DFT results

crystal, space group, system, theory, remark, result, expt.
delafossite copper indium oxide, #166, +0.75% uniaxial strain along [11-20], MACE-MPA-0 (machine-learned potential), without LO-TO splitting, highest zone-center phonon frequency 580 cm-1, "unstrained CuInO2 (3-layer polytype, R-3m): highest zone-centre phonon = 678 cm⁻¹ (powder, Raman)"
B2 PdAl, Pm-3m, "Au substituting for Pd, 1 in 16", optB86b-vdW, doubtful: it includes the strain energy of another functional's geometry, substitution energy 1.04 eV, -